{"compound": "β-Ta", "space_group": "No. 136", "system": "(301) slab", "method": "r2SCAN", "workfunction [eV]": 3.9, "expt.": "Ta (Im-3m): work function 4.25 eV (value recommended in a review of measurements)"}
{"compound": "BiGaSr4", "space_group": "No. 15", "system": "(010) slab, 14.7 Å film", "method": "PBEsol", "workfunction [eV]": 2.6}
{"compound": "ScTa4B6", "space_group": "Cmmm", "system": "(021) surface, ending in Sc over Ta", "method": "r2SCAN", "workfunction [eV]": 3.6}
{"compound": "InTe2", "space_group": "Cmcm", "system": "(130) surface", "method": "r2SCAN", "workfunction [eV]": 5.2}
{"compound": "TlMgY", "space_group": "No. 189", "system": "(0001) slab, terminated by Y3Tl over Mg3Tl2", "method": "r2SCAN", "workfunction [eV]": 3.5}
{"compound": "Ni3GeTe2", "space_group": "P63/mmc", "system": "(0001) surface, no spin", "method": "r2SCAN+rVV10", "workfunction [eV]": 4.4}
{"compound": "Co3C", "space_group": "Pnma", "system": "(031) surface, ending in C over 2 Co", "method": "r2SCAN", "workfunction [eV]": 5.1}
{"compound": "Ti3Al2O", "space_group": "P4132", "system": "(211) surface", "method": "r2SCAN", "workfunction [eV]": 3.7}